N₈Na₄RuU₃ (#166) / r2SCAN / 6d-projected electron count per U site in the occupied bands 1.9 / occupied U 6d band center relative to the valence band maximum -4.10 eV / 5f-projected electron count per U site in the occupied bands 2.6 / occupied U 5f band center relative to the valence band maximum -2.44 eV / 4d-projected electron count per Ru site in the occupied bands 6.7 / occupied Ru 4d band center relative to the valence band maximum -1.77 eV
Ba₃Cu₂O₅S₂Sc₂ (#139), -2.25% uniaxial strain along [001] / GAM / calculated direct gap E_g,dir 2.144 eV [experiment: unstrained Ba3Cu2O5S2Sc2 (I4/mmm): band gap = 3.24 eV (powder, diffuse reflectance)]